Calculated properties

[PET-MAD-S 1.6+D3(BJ) (machine-learned potential)] InN: lowest optical phonon frequency at Γ (imaginary shown as negative) = 87.36 1/cm
[DFT-PBEsol] GaBNP (space group P3m1): density = 4.452 g cm⁻³, average nearest-neighbour interatomic distance = 1.774 Å, lattice constant a = 3.179 Å, lattice parameter c = 5.350 Å, mean Ga-site bond distance (CN = 3) = 1.963 Å
[DFT-PBE] (110) CuPtHf2 surface (space group No. 123), d_slab = 9.4 Å: average nearest-neighbour interatomic distance = 2.736 Å, film thickness measured between the outermost atomic centers = 7.085 Å, minimum atomic pair distance r_min = 2.699 Å
[strained cells' levels (r2SCAN, without spin-orbit coupling)] PtPdSBr2 (space group No. 8), temperature: 300, bands: hse06, carriers: electrons, doping: 19: electron DP constant = 0.9 eV
[r2SCAN+rVV10] MgMnTe2 (space group Pna21): density = 4.31 g cm⁻³, energy relative to the most stable decomposition products = 14 meV/atom, atomisation energy per atom = 3.35 eV per atom
[PET-OMat-S (machine-learned potential)] MoTaN (space group No. 156): mean atomic volume = 13.0 A^3/atom [experiment: MoTaN (P4/nmm): volume 12.34 Å³/atom (diffraction)]
[DFT-r2SCAN] NbLi2As2 (space group No. 164): E_form = -0.64 eV per atom
[the RPA on the volume (on PBEsol's orbitals)] PdCs2I2Cl4 (space group No. 139): V0 (RPA) = 32.42 A^3/atom [experiment: volume 33.15 Å³/atom (diffraction)]
[DFT-r2SCAN] Ru2AlTi (space group No. 123): in-plane ρλ product = 10.86 10⁻¹⁶ Ω m², ρ0λ along c = 9.566 10⁻¹⁶ Ω m²
[DFT-r2SCAN] HgCdO2 (space group Cm): mean atomic volume = 15.9 A^3/atom [experiment: HgCdO2 (C2/m): volume 15.04 Å³/atom (diffraction)]
[PET-MAD-S 1.6 (machine-learned potential)] TiSiC2 (space group No. 115): bulk modulus B0 = 190 GPa
[r2SCAN+rVV10] TaSrKO4 (space group No. 129): mean atomic volume = 14.8 A^3/atom
[HSE06+D3] Mg2PoI2 (space group No. 166): E_form = -1.01 eV per atom
[DFT-r2SCAN] Zr5PtP (space group Cc): density = 7.63 g cm⁻³, energy relative to the most stable decomposition products = 107 meV/atom, atomisation energy per atom = 6.15 eV per atom, DOS at the Fermi level = 0.79 per eV per atom
[PBEsol+DMFT at 600 K] Mn3O4 (space group No. 141), double counting: following, kelvin: 600: magnetic-ion share of the DMFT DOS at the gap edge where that share is smaller (0 if gapless or if a wide band sets the gap) = 68 %, mean persistent Mn moment (DMFT) = 4.2 Bohr magnetons
[DFT-r2SCAN] Nb2CP MAX phase: mean atomic volume = 13.7 A^3/atom
[DFT-r2SCAN] TlP (space group No. 152): density = 6.96 g cm⁻³, energy relative to the most stable decomposition products = 183 meV/atom, atomisation energy per atom = 2.60 eV per atom, DOS at the Fermi level = 0.30 per eV per atom
[DFT-r2SCAN] TaO5P (space group No. 44): density = 5.89 g cm⁻³, atomisation energy per atom = 6.43 eV per atom
[DFT-PBEsol] full-Heusler HfNi2Sn (space group Fm-3m): mean atomic volume = 14.8 A^3/atom [experiment: volume 15.19 Å³/atom (diffraction)]
[r2SCAN+rVV10] CsSnF3 (space group R3m): density = 4.69 g cm⁻³, energy relative to the most stable decomposition products = 68 meV/atom, atomisation energy per atom = 4.08 eV per atom
[PET-OMAD-S (machine-learned potential)] GaSb, under 3 GPa: isotropic shear modulus μ (Hill approximation) = 26.16 GPa, E_Hill = 68.85 GPa, elastic modulus C11 = 84.30 GPa, elastic modulus C12 = 51.42 GPa, elastic modulus C44 = 35.71 GPa, Poisson's ratio (Voigt–Reuss–Hill average) = 0.316 [experiment: GaSb (F-43m) at ambient pressure: shear modulus 34 GPa (polycrystal, 298 K), C11 88.39 GPa (298 K, ultrasonic wave velocities), C12 40.4 GPa (single crystal, 298 K, adiabatic); GaSb (sphalerite, F-43m) at ambient pressure: Poisson's ratio 0.3; GaSb (zincblende, F-43m) at ambient pressure: Young's modulus 88 GPa (isotropic polycrystal average), C44 43.3 GPa (single crystal)]
[DFT-HSE06] Bi2O2Te (space group No. 164): calculated band-gap energy = 1.18 eV
[DFT-r2SCAN] PtFe2Ge (space group No. 216): density = 11.75 g cm⁻³, atomisation energy per atom = 4.87 eV per atom, DOS at the Fermi level = 0.38 per eV per atom
[r2SCAN+rVV10] Zr2Ni2GaSb (space group P-4m2): density = 7.62 g cm⁻³, atomisation energy per atom = 5.38 eV per atom
[r2SCAN+U+rVV10] Ag2FeBr4 (space group Pmn21): E_form = -0.54 eV per atom
[PBEsol, fully quasi-harmonic] Al7Zn (space group No. 225): fully quasi-harmonic average linear thermal expansivity at room temperature using the PBEsol functional = 25.4 ppm/°C
[PET-OMAD-S+D3(BJ) (machine-learned potential)] 3R-MoS2 (space group R3m), sheet, 2 layers: cleavage energy = 0.91 J/m2
[DFT-r2SCAN] In2Mg2Ba (space group No. 139): E_form = -0.42 eV per atom
[PBEsol on HSE06 bands + spin-orbit coupling] antifluorite Li2Se (space group Fm-3m): mean mobility of electrons over crystal directions at room temperature = 118.8 cm²/(V s), average electron mobility in the strained plane at room temperature = 118.8 cm²/(V s), mobility of electrons along the normal to the strained plane at room temperature = 118.9 cm²/(V s), direction-averaged hole drift mobility at room temperature = 28.73 cm²/(V s), mean mobility of holes parallel to the strained plane at room temperature = 28.73 cm²/(V s), mobility of holes along the normal to the strained plane at room temperature = 28.73 cm²/(V s)
[DFT-r2SCAN] Ni2CoSi6 (space group No. 71), point defect Mn(Co), 1 of 4 replaced: DOS within ~0.4 eV of EF = 0.188 states/eV per atom
[r2SCAN+rVV10] ZrCuLiS3 (space group No. 36): energy relative to the most stable decomposition products = 10 meV/atom
[DFT-r2SCAN] CoCsS2 (space group No. 122): E_form = -0.79 eV per atom